First-principles data

Crystal  Symmetry  System  Functional  Remark  Result  experiment
RuO2F2  P41212  -  r2SCAN  -  reflection dip wavelength λ_dip 620 nm; dip reflectance 30 %  -
SnInCa₂  P4/mmm, tetragonal  -  HSE06  -  softest optical mode frequency at q = 0 (negative if unstable) 42.05 1/cm  -
berthierite (FeSb₂S₄)  -  -  r2SCAN  -  conduction-band density-of-states effective mass 2.2 m₀; conduction-band effective DOS at 300 K 8.4e+19 per cm³; ΔE to next CB (same spin) 0.00 eV; hole mass 21 m₀; valence band DOS mass 14 m₀; Nv at 300 K 1.4e+21 per cm³  -
Sn₂Ga₃RhY₃  -  slab cut parallel to the (101̄0) plane, about 12 Å thick (on the ordered crystal's own axes), with Pb for the outermost Sn  r2SCAN  -  N(E) within ~0.2 eV of EF 0.528 states/eV per atom  -
Mo₇La₇O₃₀  R3̄, rhombohedral  at 600 K  r2SCAN+U  -  frequency ω at which the normalized cumulative κL reaches 50% 41 1/cm; frequency ω at which the normalized cumulative κL reaches 90% 217 1/cm  -
YAgO3  Pbcm  -  r2SCAN  -  vibrational free energy F_vib at T = 50 K 60 meV atom⁻¹; vibrational free energy F_vib at T = 100 K 58 meV atom⁻¹; vibrational free energy F_vib at T = 200 K 48 meV atom⁻¹; vibrational free energy F_vib at T = 298 K 29 meV atom⁻¹; vibrational free energy F_vib at T = 600 K -65 meV atom⁻¹; vibrational free energy F_vib at T = 1000 K -245 meV atom⁻¹  -
L12 Pt₃Cr  Pm3̄m, cubic  -  r2SCAN  the magnetic order is undecided  largest site-resolved magnetic moment 3.14 μ_B; μ0M 0.00 T; unsigned degree of spin polarisation at EF 0.00 %; energy change from FM to the most stable non-FM ordering -3 meV per magnetic atom  ordered moment 2.88 μB (for Cr, polarized neutron diffraction), saturation moment per atom 0.545 μB (Cu3Au type, 0 K, ordered state)
YScAu2  Amm2  -  r2SCAN  -  density of states at the Fermi level with spin-orbit coupling 0.75 per eV per atom  -
Hf₄C₃P  R3̄m, rhombohedral  -  r2SCAN  -  interband ε2 averaged over 800–2500 nm 14  -
ZrMo2N4  Cc  (101) surface  r2SCAN  may be polar  surface energy per unit area 2.49 J/m^2  -
SbSe2  C2/m  Se vacancy, site 4i at 0.41 0 0.44, in the growth that favours it most  r2SCAN+rVV10 with HSE06 band edges  further charges may be stable  formation energy E_f of the defect with charge 0 for a Fermi level at the top of the valence band 0.38 eV; formation energy E_f of the defect with charge -2 for a Fermi level at the top of the valence band 1.96 eV  -
InCu₄Mn  F4̄3m, cubic  spins up-up-down-down  OFR2  -  calculated electronic band gap 0.00 eV  -
Sr₄N₂ICl  R3̄m, rhombohedral  -  r2SCAN+rVV10  -  average Sr Bader charge 1.43 e; average N Bader charge -2.01 e; average I Bader charge -0.81 e; average Cl Bader charge -0.87 e  -
C₇H₇N₅S  C2/c, monoclinic  -  r2SCAN+SOC  -  valence-band spin splitting 0.00 meV; coefficient α of the SOC-induced valence-band spin splitting 0.00 eV Å; spin-splitting energy ΔE (CB) 0.00 meV; spin-splitting coefficient αCB 0.00 eV Å  -
Al₃Co₂  I4/mmm, tetragonal  -  r2SCAN  -  principal EFG component Vzz at the Co site -1.92 ×10²¹ V/m²; (Vxx − Vyy)/Vzz at the Co site 0.00; Co quadrupolar coupling constant CQ (absolute value) 19.5 MHz; highest nuclear quadrupole resonance frequency of cobalt 4.17 MHz  -
NpPtNi₂O₈  Cmmm, orthorhombic  -  r2SCAN+U  -  local magnetic moment on Ni 1.56 μ_B; local magnetic moment on Pt 0.12 μ_B; local magnetic moment on Np 1.12 μ_B  -
Pd₆Y₂P  Fm3̄m, cubic  -  r2SCAN  -  reflection dip wavelength λ_dip 660 nm; dip reflectance 31 %  -
Ca2Pt6Si3  P31m  neutral Pt vacancy (10-fold site), 33-atom cell  HSE06  -  N(E) within ~0.4 eV of EF 0.304 states/eV per atom  -
AlCuGeSe₄  I4̄, tetragonal  holes  r2SCAN+SOC  The undoped crystal's own electrons and holes change the coefficient by 10 μV/K or more up to 10¹⁸ per cm³ at 900 K, and the second set's often at heavier doping and lower temperature too. Those values hang on the gap, and on giving electrons and holes the same relaxation time. r2SCAN usually makes a gap too narrow. HSE06 gives these bands a gap of 1.95 eV  thermoelectric power (TEP) at 600 K with doping of 1e+18 per cubic centimetre 743 μV/K; thermoelectric power (TEP) at 600 K with doping of 1e+19 per cubic centimetre 545 μV/K; thermoelectric power (TEP) at 600 K with doping of 1e+20 per cubic centimetre 351 μV/K; thermoelectric power (TEP) at 600 K with doping of 1e+21 per cubic centimetre 175 μV/K  -
ScAgSeS  R3m, rhombohedral  -  HSE06  -  calculated electronic band gap 2.06 eV  -
VAlY₃S₇  P6₃, hexagonal  -  r2SCAN  -  shortest Al–S distance 2.23 angstrom; shortest V–S distance 2.50 angstrom; shortest Y–S distance 2.75 angstrom  -
USe2I2  P-1  -  r2SCAN+rVV10 shifted to the HSE06 gap  -  calculated absorption onset energy minus bandgap 0.09 eV; optical absorption edge at 10 μm⁻¹ (direct transitions only) 3.10 eV; coefficient of direct absorption for 589 nm light 0.00 per μm; η_max of an ideal 0.5 μm thick solar cell (direct transitions only) 14.9 %  -
Mg₆YLa₅  Cmmm, orthorhombic  -  r2SCAN  -  shortest Y–Mg distance 3.34 angstrom; shortest La–Mg distance 3.38 angstrom  -
SnZr₂Sb₃  P4̄m2, tetragonal  -  r2SCAN  -  absorption cross section per particle volume (C_abs/V) for a small sphere immersed in water, 400 to 700 nm 9.2 μm²/μm³; absorption cross section per particle volume (C_abs/V) for a small sphere immersed in water, 700 to 1350 nm 4.2 μm²/μm³  -